First-principles data

Task: estimate the DFT-r2SCAN result for RbBa2Bi2O7 (I4mm).
Answer: E_f -1.9 eV per atom

Q: What does PET-OMat-S (machine-learned potential) give for NiCu3Ag (Cm)?
A: The E_f is 0.1 eV per atom.

Q: What does BEEF-vdW give for Cs2VF2I4 (I4/mmm)?
A: The E_f is -1.8 eV per atom.

Task: estimate the DFT-r2SCAN result for ScFeSi2 (Cmce).
Answer: E_f -0.6 eV per atom

Q: What does DFT-r2SCAN give for RuRh2Au (P4/mmm)?
A: The E_f is 0.1 eV per atom.

Task: estimate the DFT-r2SCAN result for YRu2 (Fd-3m).
Answer: E_f -0.3 eV per atom

Task: estimate the DFT-r2SCAN result for La2ZrS5 (Pnma).
Answer: E_f -2.3 eV per atom

Q: What does DFT-HSE06 give for Al2Pd3Zn (P4/mmm)?
A: The E_f is -0.9 eV per atom.

Task: estimate the WC result for monoclinic WO3 (P21/c) (remark: doubtful: it includes the strain energy of another functional's geometry).
Answer: E_f -2.2 eV per atom
Experiment gives it a formation enthalpy of -842.9 kJ/mol.

Q: What does DFT-r2SCAN give for Ag2SnGeS4 (Pmn21)?
A: The E_f is -0.3 eV per atom.

Q: What does DFT-r2SCAN give for SrHfO3 (Cmcm)?
A: The E_f is -3.6 eV per atom.
As measured, SrHfO3 (Pnma) has a formation enthalpy of -426.26 kcal/mol, or -3.6969 eV/atom (298 K).

Task: estimate the DFT-r2SCAN result for Ta3Cr8Al (P3m1).
Answer: E_f 0.1 eV per atom

Task: estimate the r²SCAN+U result for Tutton's salt Tl2Fe(SO4)2·6H2O.
Answer: E_f -1.3 eV per atom

Q: What does DFT-PBEsol give for PdGa5 (I4/mcm)?
A: The E_f is -0.3 eV per atom.

Q: What does r²SCAN+U give for Co2(SeO3)F2 (Pnma)?
A: The E_f is -1.6 eV per atom.

Q: What does PET-OMat-S (machine-learned potential) give for MnIr3Ga4 (Im-3m) (remark: not the ground state)?
A: The E_f is -0.3 eV per atom.

Q: What does MACE-MPA-0 (machine-learned potential) give for RbIrSbO6 (P312)?
A: The E_f is -1.3 eV per atom.

Task: estimate the DFT-HSE06 result for ScSbTe3 (Fddd).
Answer: E_f -0.8 eV per atom

Task: estimate the DFT-r2SCAN result for Ca4RhPd (C2/c).
Answer: E_f -0.5 eV per atom

Task: estimate the r²SCAN+U result for MgFeV2O7 (Cc).
Answer: E_f -2.4 eV per atom

Task: estimate the r²SCAN+D4 result for V2O2(OH)3 (Cm).
Answer: E_f -2.0 eV per atom

Task: estimate the DFT-r2SCAN result for La3Pt2Zn2Ge4 (Immm).
Answer: E_f -1.0 eV per atom

Q: What does PET-MAD-S 1.6+D3(BJ) (machine-learned potential) give for CdBe6S7 (R3m)?
A: The E_f is -1.2 eV per atom.

Task: estimate the DFT-r2SCAN result for TiRuZn (I4mm).
Answer: E_f -0.5 eV per atom